* Ba3In2O6 in I4/mmm, (110) in-plane biaxial strain of -2%: PBEsol mean atomic volume 16.6 Å³ per atom; vs measured: unstrained Ba3In2O6 (I4/mmm): volume 17.33 Å³/atom (diffraction)
* Mg3Ga4O9 in C2/m: HSE06 mean atomic volume 10.2 Å³ per atom
* ordered In0.75Al0.25P0.25As0.75 in Pmm2, under 1 GPa pressure: r2SCAN+SOC mean atomic volume 25.8 Å³ per atom
* VTa2Nb2 in P-1: PBEsol mean atomic volume 16.7 Å³ per atom
* Cu3AsSe2S2 in C2: r2SCAN mean atomic volume 19.7 Å³ per atom
* La3CoGa2O9 in P-3m1: r2SCAN+U mean atomic volume 11.4 Å³ per atom
* Ti3Te5Se in P31m: HSE06+D3(BJ) mean atomic volume 23.9 Å³ per atom
* V2WAl in P42/mmc: PET-OMat-S (machine-learned potential) mean atomic volume 14.5 Å³ per atom
* Cs4AsH in C2/c: r2SCAN+rVV10 mean atomic volume 39.7 Å³ per atom
* Ni6GeAs in P4/mmm: r2SCAN mean atomic volume 11.1 Å³ per atom
* HfNiPdGa in F-43m: r2SCAN mean atomic volume 15.0 Å³ per atom
* BaZn2Si in R3m: PBEsol mean atomic volume 22.9 Å³ per atom
* Hf3NiC in Cmcm: r2SCAN mean atomic volume 16.0 Å³ per atom
* NaFeI4 in I-4: r2SCAN mean atomic volume 45.8 Å³ per atom
* KSrI3 in Cmcm, under 8 GPa pressure: PBEsol mean atomic volume 30.8 Å³ per atom
* Sr2NiO3I in P4/nmm: PBEsol mean atomic volume 17.5 Å³ per atom
* BaSr3H4P4 in Imm2: LDA mean atomic volume 21.4 Å³ per atom
* SrAg2SnS4 in I222, -0.8% [010] uniaxial strain: HSE06 mean atomic volume 24.2 Å³ per atom
* Zr4Co3In16 in P4/mmm: r2SCAN mean atomic volume 21.0 Å³ per atom
* 1T-platinum(IV) selenide: PBEsol mean atomic volume 19.8 Å³ per atom; vs measured: volume 20.18 Å³/atom (diffraction)
* Ni5Au in P4/mmm: r2SCAN mean atomic volume 11.8 Å³ per atom
* Re2P in Pnma: HSE06+D3 mean atomic volume 13.0 Å³ per atom; vs measured: volume 13.62 Å³/atom (diffraction)
* YCrFeCoC in Pmmm: PBEsol mean atomic volume 12.0 Å³ per atom
* HfAuIn in F-43m: PBEsol mean atomic volume 21.8 Å³ per atom
* Ba2Rh3Bi4 in Fmmm: r2SCAN+rVV10 mean atomic volume 26.9 Å³ per atom
* CsAg4Pb3Cl12 in R32: r2SCAN+rVV10 mean atomic volume 31.9 Å³ per atom
* Cs2CdO2 in I4/mmm: TM mean atomic volume 27.7 Å³ per atom
* ZrTaRu2 in P4/mmm, +2.4% [100] uniaxial strain: SCAN+rVV10 mean atomic volume 16.4 Å³ per atom
* PdNi5Te4Se4 in Imm2: r2SCAN mean atomic volume 20.1 Å³ per atom
* MnFe5PtNi in Amm2: PBEsol mean atomic volume 11.9 Å³ per atom
* Zn2GeSiP4 in I-42m: PET-OMat-S (machine-learned potential) mean atomic volume 19.9 Å³ per atom
* ordered Si0.5Ge0.5 in Pmma, (010) in-plane biaxial strain of +3%: PBEsol mean atomic volume 22.3 Å³ per atom